crystal & space group & functional & result & experiment \\
\hline
BiNi$_{2}$Te & P$\bar{6}$m2 & r2SCAN meta-GGA & lightness (L*) 79; a* (CIELAB colour) 6; CIE 1976 b* coordinate 8; CIE 1976 a,b chroma 10 & - \\
Sb2Se3 & C2/m & r2SCAN+rVV10 & shear modulus μ 18.2 GPa; tensile modulus 45.0 GPa; Poisson's ratio 0.23; mass density 5.75 g cm⁻³; bulk modulus B 26.2 GPa; Ranganathan–Ostoja-Starzewski anisotropy index 1.8 & Sb2Se3 (Pnma): density = 5.81 g/cm³ (300 K), bulk modulus = 30 GPa (powder, pressure-volume equation of state) \\